Measurements on Na3GeTe3 (monoclinic) find a density of 3.91 g/cm³ (X-ray density). We ran r2SCAN+rVV10 on Na3GeTe3 in P21/c and found that its volumetric mass density is 4.00 g cm⁻³, its E_compound − E_competing phases is 11 meV/atom and its atomization energy per atom is 2.92 eV/atom. We ran r²SCAN on B2 cobalt monoaluminide and found that its imaginary relative permittivity (2nk) at 633 nm is 19. When the (110) Th₂Pd surface in No. 140 is calculated with r²SCAN, the surface energy σ is 1.42 J/m2. We ran r2SCAN+SOC on Ca substituting for La (13-fold site) in Mg4La2RhAg in Amm2 (1 in 8) (remark: doubtful: it includes the strain energy of another functional's geometry) and found that its substitution energy E_sub is 0.16 eV. When Hf₂ZrAu₄Sn₄ in No. 121 is calculated with r²SCAN, the unsigned quadrupole coupling constant (QCC) of Zr is 1.96 MHz and the highest nuclear quadrupole resonance frequency of zirconium is 0.587 MHz. When SrMg5Ag2 in Immm is calculated with r²SCAN (remark: metallic, and in good metals electrons carry most of the heat), the bulk-to-shear modulus ratio is 2.27, the longitudinal speed of sound is 4.20 km/s, the S-wave velocity V_S is 2.21 km/s, the average elastic wave velocity v_m is 2.47 km/s, the characteristic Debye temperature Θ is 253 K and the theoretical minimum κ_L is 0.57 W m-1 K-1. We ran r2SCAN+U on BiFeSbO6 in P312 and found that its CIE 1976 lightness is 47, its color coordinate a* is -9, its CIELAB yellow-blue coordinate b* is -3 and its C*_ab is 9. When C15 HfMo₂ is calculated with r²SCAN, the per-axis rms displacement of Hf atoms from equilibrium at 0 K is 0.030 Å and the per-axis rms displacement of Mo atoms from equilibrium at 0 K is 0.032 Å. When Se vacancy in Mg2TeSe in P3m1 (in the growth that favours it most) is calculated with r2SCAN+rVV10 with HSE06 band edges, the midgap formation energy is 1.51 eV. We ran HSE06 with spin–orbit coupling on the Ge/AlGaAs (56.25% Al) interface, strained to Al₀.₅₆₂₅Ga₀.₄₃₇₅As (110) (remark: this method failed a lab check: barrier for electrons) and found that its conduction band step from Ge to Al₀.₅₆₂₅Ga₀.₄₃₇₅As is 0.307 eV. We ran LDA on AgNiS₂ in No. 194 (remark: doubtful) and found that its density of states within about 0.2 eV of the Fermi energy is 0.602 states/eV per atom. When LaCoNb₂O₇Br in No. 123 ((001)-plane biaxial strain: +1.5%, cell clamped out of plane) is calculated with AM05, the density of states within about 0.4 eV of the Fermi energy is 0.380 states/eV per atom, the degree of spin polarisation around E_F is -80.78 % and the maximum atom-resolved spin moment is 2.509 Bohr magnetons. When Cu(C4H4N2)(SCN) in P21 is calculated with r²SCAN (remark: signs depend on the cell's orientation), the nonlinear optical coefficient d22 is -21.7 pm/V, the nonlinear optical coefficient d23 is 14.5 pm/V, the nonlinear optical coefficient d16 is 2.25 pm/V and the nonlinear optical coefficient d14 is 0.68 pm/V. In the lab, In (I4/mmm) shows a volume of 26.14 Å³/atom (diffraction). We ran PET-OMat-S (machine-learned potential) on In in Im-3m and found that its atomic volume is 27.7 Å^3/atom. When InHCl₂ in No. 166 is calculated with PET-MAD-S 1.6 (machine-learned potential), the atomic volume is 31.8 Å^3/atom. We ran r²SCAN on BaCa₂RhO₅ in No. 71 and found that its shear elastic modulus is 73.0 GPa, its tensile modulus is 185 GPa, its Poisson's ratio is 0.27, its volumetric mass density is 5.37 g cm⁻³, its inverse volume compressibility is 131 GPa and its A^U is 0.49.